Computed values

Sr₂Cr₀.₅Al₀.₅TaO₆ in #225, chemically disordered alloy; r2SCAN+U (remark: The cell didn't keep the structure that is given, since the atoms of one kind of site moved 0.14 Å together, so its values are those of a distorted form); formation energy -3.3 eV/atom
NiSnO3 in R-3, at 600 K; r2SCAN+U; frequency below which heat is carried in 100 nm grains (50%) 90 cm-1; frequency below which heat is carried in 100 nm grains (90%) 229 cm-1
Sc2O2Se in P-3m1; HSE; theoretical smallest direct gap 2.921 eV
spinel silver orthomolybdate; PBE+U (remark: of the electrons alone, at long wavelengths); refractive index 2.25; birefringence 0.000
ScRu₂In in #225, Ru-99 Moessbauer spectrometry; r²SCAN; isomer shift against Ru metal (Ru) -0.51 mm/s; quadrupole coupling (Ru) 0.00 mm/s
La₈Al₂Si in #12; r²SCAN; width of hyperbolic range 0.00 eV; mean interband ε2 from 800 to 2500 nm 47
LiSrAgGeS₄ in #82; r²SCAN; field gradient Vzz (Sr) -1.27 ×10²¹ V/m²; field gradient's asymmetry (Sr) 0.00; quadrupole coupling size (Sr) 9.36 MHz; highest NQR line (Sr) 1.56 MHz; field gradient Vzz (Ge) 1.06 ×10²¹ V/m²; field gradient's asymmetry (Ge) 0.00
I4/mmm Dy2O2Te(103) on P4mm BaTiO3(110); r2SCAN+rVV10; work of separation 1.48 J/m²; shortest distance across 2.01 Å; interface dipole 0.317 eV
copper tungsten selenide (Cu₂WSe₄) in #121, n-type conduction; HSE06 + spin-orbit coupling; Seebeck coefficient at 300 K (doping 1e+18 per cm³) -637 μV/K; Seebeck coefficient at 300 K (doping 1e+19 per cm³) -440 μV/K; Seebeck coefficient at 300 K (doping 1e+20 per cm³) -254 μV/K; Seebeck coefficient at 300 K (doping 1e+21 per cm³) -120 μV/K
Sr2Mg3Ir2 in C2/m; r²SCAN; elastic constant (C11) 82.7 GPa; elastic constant (C12) 26.7 GPa; elastic constant (C13) 34.5 GPa; elastic constant (C22) 96.6 GPa; elastic constant (C23) 59.6 GPa; elastic constant (C33) 85.8 GPa
ordered Ge₀.₅Si₀.₅O₂ in #152; r²SCAN; electron self-trapping energy 0.34 eV; depth of the self-trapped electron's level 2.70 eV; self-trapping energy of an electron on a metal or metalloid 0.34 eV
CsCdZnF₆ in #74; r²SCAN; field gradient Vzz (Zn) -1.13 ×10²¹ V/m²; field gradient's asymmetry (Zn) 0.20; quadrupole coupling size (Zn) 3.34 MHz; highest NQR line (Zn) 0.993 MHz
UAs in Pm-3m; SevenNet-l3i5 (machine-learned potential); formation energy -0.6 eV/atom; vs experimental value: UAs (Fm-3m): formation enthalpy = -234.3 kJ/mol (298.15 K, National Bureau of Standards selected thermochemical value)
Bi2Te3 in C2/m; HSE06 + spin-orbit coupling; undoped Seebeck coefficient (best conducting, 300 K) -87 μV/K; undoped Seebeck coefficient (best conducting, 600 K) -111 μV/K; undoped Seebeck coefficient (best conducting, 900 K) -104 μV/K; undoped Seebeck coefficient (second, 300 K) -111 μV/K; undoped Seebeck coefficient (second, 600 K) -32 μV/K; undoped Seebeck coefficient (second, 900 K) 10 μV/K
lithium aluminum amide (LiAl(NH₂)₄) in #14, Al on the Li site; r2SCAN+rVV10 with HSE06 band edges (remark: further charges may be stable); emission width at 300 K (hole capture at charge +1) 0.84 eV
hexagonal indium zinc sulfide in #164, at 300 K; r2SCAN+rVV10; cubic forces at classical thermal displacements percent of harmonic 20; four phonon percent of heat carrying phonons scattering 11; tunnelling percent of conductivity 3
CoPt₄ in #87; r²SCAN; log moment slope with log volume 0.46; hydrostatic bulk modulus 241 GPa
(20-1) Ba₂Ca₂Ni₃C₅ surface in #12, outermost layer Ba, subsurface Ni; r²SCAN; work function 2.2 eV
C₂₂H₄₄N₂O₄ in #2; r2SCAN+rVV10 shifted to the HSE06 gap; onset of direct absorption at 1 per μm 7.11 eV; theoretical onset above band gap 0.28 eV; onset of direct absorption at 10 per μm 7.19 eV; direct absorption at 589 nm 0.00 per μm; efficiency of an ideal solar cell 0.5 μm thick by direct absorption 0.0 %
AgGa₇ in #225; HSE; lowest optical phonon at the zone centre (negative if imaginary) 25.16 cm⁻¹
Ca3WO6 in P21/c, +1.2% biaxial strain in the (100) plane; HSE; theoretical band gap 4.7 eV; vs experimental value: unstrained Ca3WO6 (P21/c): band gap = 3.6 eV (powder, diffuse reflectance)
amorphous As36Ga19Se45; r2SCAN+rVV10 (remark: a learned potential made the glass; its conductivities tend to be high); Cahill-Pohl minimum thermal conductivity at 300 K 0.34 W/(m K); Cahill-Pohl minimum thermal conductivity at high temperature 0.35 W/(m K); longitudinal speed of sound 2.69 km/s; transverse speed of sound 1.48 km/s
CaAl2Si2-type BaCd2As2 in P-3m1; HSE; theoretical band gap 1.0 eV; vs experimental value: band gap = 0.73 eV (powder, photoluminescence)
BaAuZn₂Ge in #107; PBEsol + spin-orbit coupling; superconducting gap 0.042 meV; London penetration depth 48 nm; coherence length 2500 nm; Sommerfeld coefficient with phonon enhancement 6.2 mJ/(K² mol of formula units); states of both spins at Fermi level 0.37 per eV per atom; plasma energy 4.9 eV
Zr9Mo4S in P63/mmc; r²SCAN; interband ε2 (0.5 eV) 85; interband ε2 (0.75 eV) 65; interband ε2 (1 eV) 47; interband ε2 (1.25 eV) 36; interband ε2 (1.5 eV) 35; interband ε2 (2 eV) 29
SrAu2(SO4)4 in Fddd; HSE; theoretical least direct gap 3.55 eV; theoretical band gap with spin-orbit coupling 3.58 eV; theoretical least direct gap with spin-orbit coupling 3.63 eV
double perovskite Sr₂DyNbO₆, neutral O-site vacancy, site 4e at 0.18 0.02 0.27, O-rich; r²SCAN; unrelaxed formation energy 6.99 eV; change of net moment without 4f moments 0.0 μB
ordered BeGeAs₁.₅P₀.₅ in #5, at 300 K; r²SCAN; frequency below which heat is carried (50%) 65 cm-1; frequency below which heat is carried (90%) 117 cm-1
ordered KHf₀.₅Zr₀.₅O₃ in #8; HSE; formation energy -2.6 eV/atom
SrPtGe₃ in #107; r²SCAN; plasma energy (a) 5.0 eV; plasma energy (c) 4.2 eV
Sr₃V(BO₃)₃ in #148; HSE; sizes of the largest moments within atomic spheres (V) 1.61 μB
Hf₂Zr₂C in #123; r²SCAN; density 9.481 g/cm³; mean distance to the nearest neighbour 2.471 Å; lattice constant a 4.534 Å; lattice constant c 4.698 Å; mean distance from the C site to its 6 nearest neighbours 2.294 Å